First-principles data

- marcasite-type CoSe₂: r2SCAN+rVV10 magnetization M 0.33 μB per atom
- Cu2 Se4 Si1 Sn1 (P3₁21, trigonal): r2SCANh magnetization M 0.00 μB per atom
- Cr8 Cu3 Mn1 Se16 (R3m, rhombohedral): r2SCAN magnetization M 0.94 μB per atom
- O6 Sc4 Sr1 (Cmcm, orthorhombic): r2SCAN magnetization M 0.00 μB per atom
- NaMo2O2(PO4)(P2O7) (P21/c): r2SCAN+U magnetization M 0.00 μB per atom
- C₁₄H₃₂Gd₂O₂₈ (P-1, triclinic): r2SCAN+rVV10 magnetization M 0.09 μB per atom
- C2 Co3 Cr2 Fe1 Ga2 (Fmmm, orthorhombic): r2SCAN magnetization M 0.80 μB per atom
- Br6 Rb1 V1 Y1 (P-31c, trigonal): r2SCAN+U+rVV10 magnetization M 0.33 μB per atom
- Be6 S5 Te1 (P3m1, trigonal): r2SCAN magnetization M 0.00 μB per atom
- Li2TaO3 (P-1): r2SCAN magnetization M 0.00 μB per atom
- C1 Co2 Ta4 (Fd-3m, cubic): r2SCAN magnetization M 0.47 μB per atom
- Zr2Pd3Cd (P4/mmm): r2SCAN magnetization M 0.00 μB per atom
- MgGa2SiO6 (P21/c): r2SCAN magnetization M 0.00 μB per atom
- Ag6 Mg1 Zn6 (Immm, orthorhombic): r2SCAN magnetization M 0.00 μB per atom
- N6 Ti3 W1 (P6₃/mcm, hexagonal): r2SCAN magnetization M 0.00 μB per atom
- As2 Cu1 In3 Se2 (P-4m2, tetragonal): r2SCAN+rVV10 magnetization M 0.00 μB per atom
- O8 Ru1 S2 (C2/m, monoclinic): r2SCAN+rVV10 magnetization M 0.00 μB per atom
- Cl1 F1 Sn1 (Pnma, orthorhombic): HSE06+D3 magnetization M 0.00 μB per atom
- rhombohedral TiF₃ (R-3c, rhombohedral): PBE+D3 magnetization M 0.25 μB per atom
- spinel ZnCr2S4 (Fd-3m): r2SCAN0 magnetization M 0.86 μB per atom; vs experimental value: saturation moment per atom = 0.8571 μB (single crystal, in a saturating field, 1.5 K, pulsed-field magnetisation)
- Ga3 La2 O10 Pd11 Th4 (I4/mmm, tetragonal): r2SCAN magnetization M 0.00 μB per atom
- As1 Cu1 O4 Pb1 (P2/c, monoclinic): HSE06+D3 magnetization M 0.00 μB per atom
- Ba2 Co1 O6 Sb1 (I4/mmm, tetragonal): r2SCAN+U magnetization M 0.00 μB per atom
- Ge1 O1 Pu1 Se2 (P2₁/m, monoclinic): r2SCAN magnetization M 0.88 μB per atom
- K3YU2S6 (C2/m): r2SCAN+rVV10 magnetization M 0.50 μB per atom
- Ba1 Ga3 O5 Sb1 (Cm, monoclinic): r2SCAN magnetization M 0.00 μB per atom
- In1 Mn1 Ni2 (Fm-3m, cubic): rVV10 magnetization M 1.04 μB per atom; vs experimental value: saturation moment per atom = 1.11 μB (L21, spontaneous magnetisation at 4.2 or 5 K)
- Al1 Fe3 (Pm-3n, cubic): optPBE-vdW magnetization M 1.59 μB per atom; vs experimental value: Al1 Fe3 (Fm-3m): saturation moment per atom = 1.3 μB
- Fe1 Ge3 Pd2 (Pnma, orthorhombic): r2SCAN magnetization M 0.00 μB per atom
- SrFe2O5 (C2/m): r2SCAN+U magnetization M 0.12 μB per atom
- Ba1 In2 Pt5 (C2/m, monoclinic): r2SCAN magnetization M 0.00 μB per atom
- Al2 Fe3 Ge1 (P-3m1, trigonal): r2SCAN magnetization M 0.00 μB per atom